Calculated properties

* Sr2Pd3In2 (C2/m): r2SCAN (remark: metallic, and in good metals electrons carry most of the heat) Pugh's ductility index (B/G) 3.52, longitudinal sound velocity vL 3.42 km s⁻¹, S-wave velocity VS 1.55 km s⁻¹, average sound speed v_avg 1.75 km s⁻¹, Debye temperature 181 K, κ_min 0.44 W/(m K)
* LaSnBi (Cmcm): r²SCAN+rVV10 B0 57 GPa
* NaLi2TaSe4 (P-42m): r²SCAN+rVV10 Pugh's ductility index (B/G) 2.76, longitudinal sound velocity vL 2.11 km s⁻¹, S-wave velocity VS 1.04 km s⁻¹, average sound speed v_avg 1.17 km s⁻¹, Debye temperature 108 K, κ_min 0.22 W/(m K)
* Ni2CoSi (P21/m): r2SCAN nearest-neighbour Co–Si distance 2.31 angstrom, nearest-neighbour Ni–Si distance 2.31 angstrom
* CuGa2AsSe2 (Cmc21): HSE06 calculated Eg 0.9 eV
* Ca4Tm9O8H4F15 (P63mc): HSE06 (remark: 4f levels left out) calculated min. direct gap 3.18 eV
* GaCrSe3 (Pnma), at 600 K: r2SCAN median phonon group velocity (heat-carrying modes, κ_max direction) 1.7 km s⁻¹, median heat-carrier lifetime in the most thermally conductive direction 12 ps
* RbRu(NH3)6(ClO4)2Cl2 (R-3): r²SCAN+rVV10 mean Bader basin volume V_Bader of Rb 26.1 Å³, mean Bader basin volume V_Bader of Ru 12.8 Å³, mean Bader basin volume V_Bader of O 16.5 Å³, mean Bader basin volume V_Bader of N 13.6 Å³, mean Bader basin volume V_Bader of H 3.3 Å³, mean Bader basin volume V_Bader of Cl 19.1 Å³
* film of Imma BaAg2(112) on Fm-3m HfO2(111): r²SCAN+rVV10 with HSE06 band edges (remark: this method failed a lab check: a barrier's change between two metals on one substrate) Ec − EF at the interface 0.84 eV, EF − Ev at the interface 4.59 eV
* Na2Mo3Te3O16 (C2): HSE06+D3 calculated Eg 3.7 eV [measured: band gap 2.95 eV]
* ZrTa3C4 (I4/mmm), point defect V_Ta^0 (site 1 of 2), 40 atoms per supercell, pure elements as reference: OFR2 (remark: doubtful: it includes the strain energy of another functional's geometry) E_form 4.6 eV
* YNi6Zn6 (Immm): r2SCAN Y 4d orbital occupancy per atom 2.6, barycentre of the filled part of the Y 4d band referenced to the Fermi energy -2.80 eV, Ni 3d orbital occupancy per atom 9.0, barycentre of the filled part of the Ni 3d band referenced to the Fermi energy -1.75 eV, Zn 3d orbital occupancy per atom 10, barycentre of the filled part of the Zn 3d band referenced to the Fermi energy -7.40 eV
* P63/mmc InSe(0001) on P63mc InN(0001)A: r²SCAN+rVV10 with HSE06 band edges valence-band edge of InSe above that of InN 0.772 eV, conduction-band edge of InSe above that of InN 1.21 eV
* Zr2CN (P4/mmm): r2SCAN imaginary part of the dielectric constant due to interband transitions at 3 eV 5.5, imaginary part of the dielectric constant due to interband transitions at 5 eV 10
* Ti3ON3 (I-43m): r2SCAN imaginary part of the dielectric constant due to interband transitions at 3 eV 7.7, imaginary part of the dielectric constant due to interband transitions at 5 eV 7.5
* KLiLu2O4 (R3m): HSE06 volume per atom 14 Å³/atom